First-principles data

CuAu8In2 [Immm] by r²SCAN → real relative permittivity (n² − k²) at 633 nm -13, optical dielectric constant (imaginary part, 633 nm) 8.2
Al₂As₆GaIn₃ [P4̄m2] by PET-OMAD-S+D3(BJ) (machine-learned potential) → frequency of the lowest Γ-point optical mode (negative values denote imaginary frequencies) 39.29 1/cm, κ_l,avg (300 K) 12.49 W/(m K), phonon thermal conductivity perpendicular to the c-axis at room temperature 13.99 W/(m K), κ_L along the c axis at room temperature 9.482 W/(m K), mean κ_lat of the monoisotopic crystal at room temperature 12.52 W/(m K)
zinc-blende GaP [F-43m], N on P's site next to Si on Ga's site by HSE06 (remark: shallow levels aren't counted) → max. stable charge state 1 e, q_min (most negative stable charge) -1 e
CrB-type strontium monogermanide by r²SCAN → phonon free energy F_ph(50 K) 21 meV per atom, phonon free energy F_ph(100 K) 16 meV per atom, phonon free energy F_ph(200 K) -9 meV per atom, phonon free energy F_ph(298 K) -45 meV per atom, phonon free energy F_ph(600 K) -202 meV per atom, phonon free energy F_ph(1000 K) -469 meV per atom
K2U2SnSe6 [C2/m] by HSE06 → calculated band gap 1.8 eV
β-Al1.25In0.25Ga0.5O3/β-Al1.5Ga0.5O3 on β-Al1.5Ga0.5O3(−201) by a dielectric-dependent hybrid+SOC → conduction band step from β-Al₁.₂₅In₀.₂₅Ga₀.₅O₃ to β-Al₁.₅Ga₀.₅O₃ 0.589 eV, calculated bandgap of β-Al₁.₂₅In₀.₂₅Ga₀.₅O₃ 6.076 eV, calculated bandgap of β-Al₁.₅Ga₀.₅O₃ 7.043 eV
Pt₅Sn [P6̄2m] by PBEsol → frequency of the lowest Γ-point optical mode (negative values denote imaginary frequencies) 48.62 1/cm
Ba12SrAg5 [Immm] by r²SCAN → saturation magnetization 0.016 T, electron spin polarisation at ε_F 9 %
NiWO4 [P2/c], +1.5% biaxial strain in the (010) plane, other dimensions held by HSE06 (remark: not the ground state) → magnetic moment per atom 0.3 μB/atom
ZrB3 [P-31m] by r²SCAN → mass density 5.30 g/cm3, energy above the convex hull of competing phases 95 meV per atom, E_coh per atom 6.77 eV atom⁻¹, density of states at the Fermi level 0.11 per eV per atom
AlMo₂N [P6̄m2] by RPA@r2SCAN → ΔE_f -0.3 eV atom⁻¹
ordered Zr₀.₅Ti₀.₅O₂ [P2/c], at 300 kelvin by r²SCAN → lattice thermal conductivity along the a axis within a single 100 nm grain 5.1 W/(m K), phonon thermal conductivity in the b direction inside one 100 nm grain 4.0 W/(m K), lattice thermal conductivity along the c axis within a single 100 nm grain 6.1 W/(m K)
orthorhombic SnTi₃, P = 4 GPa by r²SCAN → lattice parameter a 5.673 angstrom, unit-cell edge length b 10.39 angstrom, length of lattice vector c 4.692 angstrom, mass density 6.303 g/cm3, mean nearest-neighbor separation 2.790 angstrom, shortest Sn–X distance (X in the first shell) 2.836 angstrom [lab value: SnTi3 (Cmcm): a = 5.87, b = 10.37, c = 4.76 Å (93 K, powder X-ray diffraction, on the paper's own axes); SnTi3 (P63/mmc) at ambient pressure: density 6 g/cm³]
molybdenum ditelluride [P6̄m2], at 600 kelvin by r2SCAN+rVV10 → median free path of the heat carriers 42 nm, median heat-carrier speed 2.2 km/s, median τ_ph (heat carriers) 18 ps
pseudobrookite-type iron dititanate, at 600 kelvin by r2SCAN+U → frequency at which the normalised accumulated lattice thermal conductivity for 100 nm crystallites reaches 50% 95 1/cm, frequency at which the normalised accumulated lattice thermal conductivity for 100 nm crystallites reaches 90% 389 1/cm
Bi₂O₂Se₃Sr₂ [C2/m] by r2SCAN+SOC → energy separation of the spin-split valence bands 0.00 meV, valence-band spin-splitting strength α_v 0.00 eV Å, conduction-band spin splitting 0.00 meV, SOC-induced spin-splitting parameter α (conduction band) 0.00 eV Å